First-principles data

Formula & Space group & Case & lab value & Method & Remark & Result \\
\hline
cubic UN & #225 & - & - & LDA (VWN) & - & magnetic moment per atom 0.47 μB/atom \\
C11H8FeN4O7 & P-1 & - & - & r2SCAN+rVV10 & - & hull distance 290 meV per atom; cohesive energy (E$_{coh}$) 5.16 eV/atom; mass density 1.74 g/cm³ \\
Pd & Fm-3m & - & volume 14.75 Å³/atom (diffraction) & MACE-MPA-0 (machine-learned potential) & - & cell volume per atom 15.5 Å³ per atom \\
Pm-3m YB6(111) on Pm-3m LaMg(111) & - & - & - & r2SCAN+rVV10 & - & work of separation 2.35 J/m2; minimum interfacial distance 2.53 Å; Φ(film) − Φ(substrate) 1.01 eV \\
La8RuIrPt2 & P2/m & - & - & r²SCAN & - & cell volume per atom 33.1 Å³ per atom \\
monoclinic Rb$_2$Bi$_2$(SeO$_3$)$_3$F$_2$ & #8 & substitutional Ba impurity at the Rb site, site 2a at 0.42 0 0.34, in the growth that favours it most & - & r2SCAN with HSE06 band edges & further charges may be stable & E$_f$(q = +1, E$_F$ = E$_{VBM}$) -1.86 eV \\
orthorhombic KMn$_2$F$_7$ & #64 & - & - & r2SCAN+U & - & max. atomic moment 3.16 μB; μ_0M_s 0.00 T; min(E$_{non}$-FM) − E$_{FM}$ -1 meV per magnetic atom \\
TaN (100)/monolayer InSe & - & - & - & r2SCAN+rVV10 & the sheet didn't stay whole & vertical distance between the monolayer and the surface 2.60 Å; contact work function 3.13 eV \\
monoclinic K$_2$Y$_4$Cu$_4$Se$_9$ & #12 & - & - & r²SCAN & - & G 29.8 GPa; Young's modulus 74.7 GPa; Poisson's ratio 0.25; mass density 5.11 g/cm³; bulk modulus 49.8 GPa; universal anisotropy index (5G_V/G$_R$ + K$_V$/K$_R$ − 6) 0.23 \\
cubic ZrMnCoGe & #216 & -3% biaxial strain in the (001) plane & - & HSE & without LO-TO splitting & highest-frequency Γ mode without LO–TO splitting 304 cm⁻¹ \\
monoclinic TlSbP$_2$Se$_6$ & #4 & substitutional Cl impurity at the Se site, site 2a at 0.09 0.7 0.23, in the growth that favours it most & - & r2SCAN+rVV10 with HSE06 band edges & - & defect formation enthalpy with the Fermi energy at midgap 0.74 eV \\
monoclinic ZrF$_4$ & #14 & (001) surface plane, 3.8 Å film & - & GGA-PBEsol & - & calculated E$_g$ (direct) 4.973 eV \\
CrPSe3 & P21/m & - & - & r2SCAN+rVV10 shifted to the HSE06 gap & - & n$_∞$ 3.47; ε$_∞$ 12.0; real refractive index (589 nm) 3.68; Δn (long-wavelength limit) 1.120; Δn at 589 nm 1.166; direct absorption edge (α = 1 μm⁻¹) 1.07 eV \\
K3Ce3PaS8 & R-3m & - & - & r2SCAN+rVV10 & - & magnetic moment per atom 0.27 μB/atom \\
tetragonal LaPS$_4$ & #142 & substitutional F impurity at the S site, site 32g at 0.1 0.11 0.0, in the growth that favours it most & - & r2SCAN+rVV10 with HSE06 band edges & further charges may be stable & defect formation enthalpy with the Fermi energy at midgap 1.48 eV \\
rhombohedral Mg$_2$Zn$_3$SSe$_4$ & #160 & -0.8% biaxial strain in the (10-10) plane & - & r²SCAN & - & minimum optical phonon frequency ω$_{min}$ at the Γ point (imaginary modes negative) 36.68 cm⁻¹ \\